Calculations on orthorhombic Ni3Co3Ga2 (Pmmm) (+2.4% biaxial strain in the (001) plane) with PBEsol+DMFT yield an electronic specific heat coefficient of 108.16 mJ/(mol K²).
Calculations on rhombohedral LaTi2Zn9 (R-3m) with r²SCAN yield a convex hull distance ΔE_hull of 31 meV/atom, a cohesive energy (E_coh) of 2.50 eV/atom, a Fermi-level density of states of 0.36 per eV per atom, a γ_bare of 10.2 mJ/(mol K²) and a mass per unit volume of 7.02 g/cm3.
With PBEsol+DMFT, we obtain for the (110) tetragonal ScNbCo2 surface (P4/mmm) (8.6 Å film) an electronic specific heat coefficient of 10.036 mJ/(mol K²).
Calculations on La3Pd7B2 (R-3m) with r²SCAN yield a convex hull distance ΔE_hull of 121 meV/atom, a cohesive energy (E_coh) of 5.08 eV/atom, a Fermi-level density of states of 0.57 per eV per atom, a γ_bare of 16.2 mJ/(mol K²) and a mass per unit volume of 9.44 g/cm3.
With PBEsol+DMFT, we obtain for rhombohedral Ti2IrCo (R-3m) an electronic specific heat coefficient of 26.220 mJ/(mol K²).
Calculations on monoclinic PdCuSb4 (P21/c) with r²SCAN yield a convex hull distance ΔE_hull of 61 meV/atom, a cohesive energy (E_coh) of 3.14 eV/atom, a Fermi-level density of states of 0.48 per eV per atom, a γ_bare of 6.72 mJ/(mol K²), a mass per unit volume of 7.98 g/cm3 and a SOC-corrected formation energy of -0.109 eV/atom.
With PET-OMAD-S (machine-learned potential), we obtain for trigonal GaSiCN (P3m1) an absolute entropy at 298.15 K of 50.76 J/(mol K).
With r²SCAN, we obtain for orthorhombic Sc5ZrAu6 (Immm) a convex hull distance ΔE_hull of 25 meV/atom, a cohesive energy (E_coh) of 4.66 eV/atom, a Fermi-level density of states of 0.67 per eV per atom, a γ_bare of 19.1 mJ/(mol K²), a mass per unit volume of 10.68 g/cm3 and a SOC-corrected formation energy of -0.828 eV/atom.
With r²SCAN+rVV10, we obtain for PrIn2Cl5 (Pnma) a heat capacity at 50 K and constant volume of 99.2 J/(mol K), a heat capacity at 100 K and constant volume of 155.2 J/(mol K), a heat capacity at 200 K and constant volume of 185.6 J/(mol K), a heat capacity at 298 K and constant volume of 192.8 J/(mol K), a heat capacity at 600 K and constant volume of 197.6 J/(mol K) and a heat capacity at 1000 K and constant volume of 199.2 J/(mol K).
With PBEsol+DMFT, we obtain for PdSn2 (Fm-3m) an electronic specific heat coefficient of 2.796 mJ/(mol K²). Measurements on PdSn2 (I41/acd) find a Sommerfeld coefficient of 5.13 mJ/(mol K²) (at low temperatures, from the heat capacity, on a single crystal).
With r²SCAN+rVV10, we obtain for rhombohedral CdIn4P4S (R3m) a S_vib(50 K) of 52 J/(mol K), a S_vib(100 K) of 125 J/(mol K), a S_vib(200 K) of 244 J/(mol K), a S_vib(298 K) of 330 J/(mol K), a S_vib(600 K) of 495 J/(mol K) and a S_vib(1000 K) of 621 J/(mol K).
With r²SCAN+rVV10, we obtain for monoclinic PdInBi3 (C2/m) a convex hull distance ΔE_hull of 156 meV/atom, a cohesive energy (E_coh) of 3.02 eV/atom, a Fermi-level density of states of 0.37 per eV per atom, a γ_bare of 4.35 mJ/(mol K²), a mass per unit volume of 10.32 g/cm3 and a SOC-corrected formation energy of -0.044 eV/atom.
With r²SCAN, we obtain for orthorhombic Sc5Pd2 (Cccm) a convex hull distance ΔE_hull of 40 meV/atom, a cohesive energy (E_coh) of 4.58 eV/atom, a Fermi-level density of states of 0.79 per eV per atom, a γ_bare of 13.02 mJ/(mol K²) and a mass per unit volume of 4.99 g/cm3.
Calculations on monoclinic CrV2Te4 (C2/m) with r²SCAN yield a convex hull distance ΔE_hull of 18 meV/atom, a cohesive energy (E_coh) of 3.67 eV/atom, a Fermi-level density of states of 0.38 per eV per atom, a γ_bare of 6.30 mJ/(mol K²), a mass per unit volume of 6.40 g/cm3 and a SOC-corrected formation energy of -0.533 eV/atom.
Calculations on orthorhombic Ru5Sn2Si (Fmmm) (on the lattice of Fe5Sn2Si) with PBEsol+DMFT yield an electronic specific heat coefficient of 15.736 mJ/(mol K²).
With r²SCAN, harmonic, at constant volume, we obtain for tetragonal W2Si (I4/mcm) a CV(298 K) from r2SCAN harmonic phonons of 66.0 J/(mol K).
With r²SCAN, we obtain for cubic WPd12 (Im-3) a convex hull distance ΔE_hull of 69 meV/atom, a cohesive energy (E_coh) of 4.40 eV/atom, a Fermi-level density of states of 0.76 per eV per atom, a γ_bare of 23.3 mJ/(mol K²), a mass per unit volume of 12.04 g/cm3 and a SOC-corrected formation energy of -0.003 eV/atom.
Calculations on Zn4SSe3 (P-4m2) with PET-OMAD-S (machine-learned potential) yield a min. optical phonon freq. at Γ (imag. as negative) of 60.03 cm^-1, a direction-averaged CLTE at 300 K of 7.255 ppm/°C, a heat-capacity-weighted average of the mode Grüneisen parameters at 300 K of 0.786, a heat capacity Cp at 300 K of 188.16 J/(mol K) and an absolute entropy at 298.15 K of 276.56 J/(mol K).
Calculations on Rh3Te2 (Cmcm) with r²SCAN yield a S_vib(50 K) of 23.0 J/(mol K), a S_vib(100 K) of 72.0 J/(mol K), a S_vib(200 K) of 145.0 J/(mol K), a S_vib(298 K) of 192.0 J/(mol K), a S_vib(600 K) of 277.5 J/(mol K) and a S_vib(1000 K) of 341.0 J/(mol K).
Calculations on chalcopyrite AgGaSe2 (I-42d) with GGA-PBEsol yield a direction-averaged CLTE at 300 K of 4.925 ppm/°C, a heat-capacity-weighted average of the mode Grüneisen parameters at 300 K of 0.548, a heat capacity Cp at 300 K of 95.44 J/(mol K) and an absolute entropy at 298.15 K of 162.92 J/(mol K). In the lab, AgGaSe2 (I-42d) shows a linear thermal expansion coefficient of 6.5 10⁻⁶/K (chalcopyrite, 301 K, average over axes, X-ray powder diffraction) and a standard entropy of 159.6 J/(mol K) (298 K, EMF).
With r²SCAN, we obtain for tetragonal Hf3TiRh2 (P4mm) a convex hull distance ΔE_hull of 19 meV/atom, a cohesive energy (E_coh) of 6.40 eV/atom, a Fermi-level density of states of 0.64 per eV per atom, a γ_bare of 9.06 mJ/(mol K²), a mass per unit volume of 12.31 g/cm3 and a SOC-corrected formation energy of -0.634 eV/atom.
Calculations on hexagonal V3N (P6322) with PBEsol+DMFT yield an electronic specific heat coefficient of 17.008 mJ/(mol K²).
With r²SCAN, we obtain for Ni3Pt (I4/mmm) a convex hull distance ΔE_hull of 0.0 meV/atom, a cohesive energy (E_coh) of 5.00 eV/atom, a Fermi-level density of states of 1.16 per eV per atom, a γ_bare of 10.92 mJ/(mol K²), a mass per unit volume of 12.98 g/cm3 and a SOC-corrected formation energy of -0.087 eV/atom.
Calculations on Ag15In4Sb (P4/mmm) with r²SCAN yield a convex hull distance ΔE_hull of 36 meV/atom, a cohesive energy (E_coh) of 2.78 eV/atom, a Fermi-level density of states of 0.27 per eV per atom, a γ_bare of 12.6 mJ/(mol K²), a mass per unit volume of 9.84 g/cm3 and a SOC-corrected formation energy of -0.025 eV/atom.